First-principles data

Compound; Symmetry; Method; Result; experiment
ScNi₄Ga; F-43m; SevenNet-0 (machine-learned potential); "arithmetic mean of the Voigt and Reuss shear moduli 44.53 GPa; VRH Young's modulus 122.4 GPa; elastic stiffness coefficient c11 201.6 GPa; elastic stiffness coefficient c12 142.4 GPa; elastic stiffness coefficient c44 58.62 GPa; VRH Poisson's ratio 0.374"; -
CuAgGa₂S₃Te; Cm; MACE-MPA-0+D3(BJ) (machine-learned potential); "arithmetic mean of the Voigt and Reuss shear moduli 19.67 GPa; VRH Young's modulus 53.43 GPa; VRH Poisson's ratio 0.358; isotropic aggregate VP 4.165 km/s; transverse elastic wave velocity in the polycrystal 1.958 km/s; θD^el 235.5 K"; -
VFe; Imma; PET-OMat-S (machine-learned potential); "arithmetic mean of the Voigt and Reuss shear moduli 72.01 GPa; VRH Young's modulus 185.8 GPa; VRH Poisson's ratio 0.290; isotropic aggregate VP 5.719 km/s; transverse elastic wave velocity in the polycrystal 3.110 km/s; θD^el 452.3 K"; VFe (Pm-3m): shear modulus = 65.6 GPa (ultrasonic pulse-echo)
RuNi₄; I4/m; PET-OMat-S (machine-learned potential); "arithmetic mean of the Voigt and Reuss shear moduli 98.62 GPa; VRH Young's modulus 253.9 GPa; elastic stiffness coefficient c11 304.7 GPa; elastic stiffness coefficient c12 140.0 GPa; elastic stiffness coefficient c13 158.6 GPa; elastic stiffness coefficient c33 266.9 GPa"; -